B2 AuZn (Pm-3m) (+1.6% biaxial strain in the (001) plane) was studied in DFT-PBEsol, where its volume equals 15.4 Å³ per atom. In the lab, unstrained AuZn (Pm-3m) shows a volume of 15.58 Å³/atom (diffraction).
PtRhRu2 (I4/mmm, #139) was studied in DFT-r2SCAN, where its lowest optical phonon at the zone centre (negative if imaginary) equals 152.3 cm⁻¹.
Co3Ga2IrV2 (P-4m2, #115) was studied in DFT-PBE, where its largest atomic moment equals 1.21 μB, its magnetisation equals 0.46 T, its size of the spin polarisation at Fermi level equals 98 % and its lead of parallel spins over the best other order equals 39 meV per magnetic atom.
B2HfZr (P4/mmm, #123) was studied in DFT-PBEsol, where its volume equals 14.0 Å³ per atom.
Within DFT-PBEsol, diamond (C) (-0.8% biaxial strain in the (001) plane) is found to have a density of 3.596 g/cm³, a mean distance to the nearest neighbour of 1.533 Å, a shortest distance from C to its first shell of neighbours of 1.533 Å, a longest distance from C to its first shell of neighbours of 1.533 Å and a strain normal to the (001) plane of 0.213 %. In experiments on unstrained C (diamond, Fd-3m), the density is 3.52 g/cm³ (natural).
A sheet of Se3Te3Ti2W was studied in HSEsol, where its calculated band gap equals 0.00 eV.
Within DFT-PBE, a Br substitutional on S (BrS) in Hf2S (P63/mmc, #194) (1 in 8) is found to have a density of states within about 0.4 eV of the Fermi level of 0.504 states/eV per atom.
PbGeTeO6 (P312) was studied in a calculation of effective masses (r²SCAN on HSE06's structure, without spin-orbit coupling), where its distance from the holes' edge to the other spin's equals 0.00 eV.
Within DFT-PBEsol, ScAuGe (F-43m) is found to have a bulk modulus of 109 GPa.
In3La (Pm-3m, #221) was studied in PET-OMAD-S (machine-learned potential) (remark: without LO-TO splitting), where its highest zone-center phonon frequency equals 138 cm⁻¹.
Within DFT-r2SCAN, AlAs2In2Sb (I-4m2, #119) is found to have a mean electron effective mass of 0.04 electron masses.
BrSbSe (Pnma, #62) was studied in an independent-particle absorption spectrum (r²SCAN, shifted to HSE06's gap), where its electronic permittivity by independent particles equals 9.40, its long-wave birefringence by independent particles equals 0.325, its long-wave refractive index by independent particles equals 3.07 and its calculated height of the onset of absorption above the band gap equals 0.37 eV.
GaLi3P2 (Ibam, #72) was studied in DFT-PBE, where its volume equals 16.8 Å³ per atom.
AlLa2NiO6 (R32, #155) was studied in PBEsol+DMFT at 600 K, paramagnetic, where its mass enhancement by DMFT equals 3.3, its electronic heat capacity coefficient γ by DMFT, per formula unit equals 45.3 mJ/(mol K²), its largest instantaneous local moment along one axis by DMFT equals 1.41 μB, its paramagnet's largest lasting local moment along one axis by DMFT equals 0.8 μB and its gap of the paramagnet by DMFT equals 0.0 eV.
Mo substituting for Mn in BaMn2Sb2 (I4/mmm) (25% Mo) was studied in DFT-PBEsol (remark: not the ground state), where its density of states within about 0.4 eV of the Fermi level equals 0.706 states/eV per atom, its spin polarisation near the Fermi level equals -22.71 %, its net spin moment of the cell equals 9.945 μB and its largest spin moment on one atom equals 3.465 μB.
Within DFT (LDA), MoPt2-type VPt2 (Immm) is found to have a density of states within about 0.2 eV of the Fermi level of 0.667 states/eV per atom and a mean Fermi velocity of 4.753 10⁵ m/s.